cubic ScSe (scandium monoselenide) (Fm-3m), same cell size and shape as ScS
functional: r²SCAN
electron-phonon coupling parameter: 0.644
electronic mean free path ℓ at 300 K: 4.003 nm

hexagonal NiCu3 (P-6m2)
functional: GGA-PBEsol
remark: doubtful
electron-phonon coupling parameter: 0.128

B2 MgAg
functional: GGA-PBEsol
electron-phonon coupling parameter: 0.232
electronic mean free path ℓ at 300 K: 25.42 nm

B32 NaIn
functional: GGA-PBEsol
remark: doubtful
electron-phonon coupling parameter: 0.306

PtCu3 (Pm-3m), at 12 GPa
functional: r²SCAN
remark: doubtful
electron-phonon coupling parameter: 0.123
electronic mean free path ℓ at 300 K: 34.34 nm

NaCl-type lanthanum monosulfide, at 1.5 GPa
functional: GGA-PBEsol
electron-phonon coupling parameter: 0.340
electronic mean free path ℓ at 300 K: 8.473 nm

Rb (Im-3m), at 4.5 GPa
functional: r²SCAN
electron-phonon coupling parameter: 0.143
electronic mean free path ℓ at 300 K: 21.69 nm

hexagonal TiP (titanium phosphide) (P6_3/mmc)
functional: r²SCAN
remark: doubtful
electron-phonon coupling parameter: 0.357

Mo (Im-3m)
functional: GGA-PBEsol
electron-phonon coupling parameter: 0.431
electronic mean free path ℓ at 300 K: 12.70 nm
measured: electron–phonon coupling constant 0.41 (by McMillan's formula, inverted McMillan formula from Tc and the Debye temperature)

C15 Rh2La (Fd-3m)
functional: r²SCAN
electron-phonon coupling parameter: 0.323
electronic mean free path ℓ at 300 K: 6.673 nm

Hf (Fm-3m)
functional: r²SCAN
electron-phonon coupling parameter: 0.979
electronic mean free path ℓ at 300 K: 2.605 nm
measured: Hf (P63/mmc): electron–phonon coupling constant 0.34 (by McMillan's formula, from Tc and Debye temperature, mu* = 0.13)

purple plague (AuAl2) (Fm-3m)
functional: r²SCAN
electron-phonon coupling parameter: 0.352
electronic mean free path ℓ at 300 K: 18.36 nm

face-centered tetragonal indium, +3% shear deformation between [001] and [100]
functional: GGA-PBEsol
remark: doubtful
electron-phonon coupling parameter: 0.928
electronic mean free path ℓ at 300 K: 9.502 nm
measured: unstrained In (I4/mmm): electron–phonon coupling constant 0.81